{"compound": "BaCu2S2", "space_group": "I4/mmm", "method": "r2SCAN", "theoretical minimum direct band gap [eV]": 0.74, "experiment": "BaCu2S2 (α, Pnma): band gap 2.3 eV"}
{"compound": "copper zinc tin sulfide", "space_group": "Pmn2_1", "method": "HSE06", "theoretical minimum direct band gap [eV]": 1.22}
{"compound": "calcium triphosphide", "space_group": "P-1", "method": "HSE06", "theoretical minimum direct band gap [eV]": 0.30}
{"compound": "K2NaBi", "space_group": "P6_3/mmc", "method": "r2SCAN+rVV10", "theoretical minimum direct band gap [eV]": 0.38}
{"compound": "CdZnGe2O6", "space_group": "C2/c", "method": "HSE06", "theoretical minimum direct band gap [eV]": 3.66, "crystallographic density D_x [g/cm^3]": 5.77}
{"compound": "Ca3Zr2TiO9", "space_group": "P2_1/c", "method": "HSE06", "theoretical minimum direct band gap [eV]": 4.77}
{"compound": "Rb2CuNiCl6", "space_group": "I4/mmm", "method": "r2SCAN+rVV10", "theoretical minimum direct band gap [eV]": 0.74}
{"compound": "rhombohedral silver bismuth selenide", "method": "r2SCAN", "theoretical minimum direct band gap [eV]": 1.19}
{"compound": "MgTeSe", "space_group": "P2_13", "method": "HSE06", "theoretical minimum direct band gap [eV]": 2.27}
{"compound": "antimony tritelluride", "space_group": "R3m", "method": "rev-vdW-DF2", "theoretical minimum direct band gap [eV]": 0.10}
{"compound": "Lu3Zn2P3S2", "space_group": "R3m", "system": "non-spin-polarized", "method": "r2SCAN+rVV10", "theoretical minimum direct band gap [eV]": 1.47}
{"compound": "Cs2NaBiBr6", "space_group": "I4/m", "method": "HSE06", "theoretical minimum direct band gap [eV]": 4.17}
{"compound": "aluminium selenide", "space_group": "Cmc2_1", "method": "HSEsol", "theoretical minimum direct band gap [eV]": 3.38, "crystallographic density D_x [g/cm^3]": 3.91, "ΔE vs. competing phases [meV atom⁻¹]": 41, "experiment": "Al2Se3 (defect wurtzite, P63mc): band gap 3.1 eV (300 K), density 3.91 g/cm³"}
{"compound": "skutterudite Sn3Ir2Se3", "space_group": "R-3", "method": "HSE06", "theoretical minimum direct band gap [eV]": 1.09}
{"compound": "NaInSe2", "space_group": "R-3m", "method": "HSE06", "theoretical minimum direct band gap [eV]": 2.11}
{"compound": "LiNbO3-type FeScO3", "space_group": "R3c", "method": "r2SCAN+U+rVV10", "theoretical minimum direct band gap [eV]": 3.04}
{"compound": "WSi2As2P2", "space_group": "R3m", "method": "HSE06", "theoretical minimum direct band gap [eV]": 0.67}
{"compound": "magnesium telluride", "space_group": "Fm-3m", "method": "HSE06", "theoretical minimum direct band gap [eV]": 3.10, "experiment": "MgTe (F-43m): band gap 3.6 eV"}
{"compound": "double perovskite Ba2MgMoO6", "method": "HSE06", "theoretical minimum direct band gap [eV]": 3.51, "experiment": "band gap 2.7 eV (powder, diffuse reflectance)"}
{"compound": "cesium tetraiodocadmate", "space_group": "Fd-3m", "method": "HSE06", "theoretical minimum direct band gap [eV]": 3.62}
{"compound": "Cs2NaGaAs2", "space_group": "Ibam", "method": "r2SCAN+rVV10", "theoretical minimum direct band gap [eV]": 1.62}
{"compound": "elpasolite Cs2KCoF6", "method": "HSE06", "theoretical minimum direct band gap [eV]": 5.45}
{"compound": "K3Sb", "space_group": "P63/mmc", "method": "r2SCAN+rVV10", "theoretical minimum direct band gap [eV]": 0.81, "experiment": "band gap 1.1 eV (α)"}
{"compound": "hexagonal caesium cadmium bromide", "method": "r2SCAN+rVV10", "theoretical minimum direct band gap [eV]": 3.53, "experiment": "optical gap 4.1 eV (experimental value quoted from earlier work)"}
{"compound": "Sr2Cd2As3", "space_group": "C2/m", "method": "HSE06", "theoretical minimum direct band gap [eV]": 0.84}
{"compound": "CaZnGeO4", "space_group": "I-4", "method": "HSE06", "theoretical minimum direct band gap [eV]": 4.80}
{"compound": "Na7SbS6", "space_group": "R3", "method": "HSE06", "theoretical minimum direct band gap [eV]": 1.72}
{"compound": "KLaHf2O6", "space_group": "Cm", "method": "HSE06", "theoretical minimum direct band gap [eV]": 5.72}
{"compound": "GaB2F7", "space_group": "C2", "method": "HSE06", "theoretical minimum direct band gap [eV]": 6.52}
{"compound": "kermesite (antimony oxysulfide)", "method": "HSE06", "theoretical minimum direct band gap [eV]": 1.96}
{"compound": "bismuth tetroxide", "space_group": "C2/c", "method": "HSE06", "theoretical minimum direct band gap [eV]": 2.42, "experiment": "optical gap 2.0 eV (monoclinic, powder, UV-Vis diffuse reflectance)"}
{"compound": "Ba2TiSnO6", "space_group": "Fm-3m", "method": "r2SCANh", "theoretical minimum direct band gap [eV]": 4.41, "crystallographic density D_x [g/cm^3]": 6.72, "ΔE vs. competing phases [meV atom⁻¹]": -2}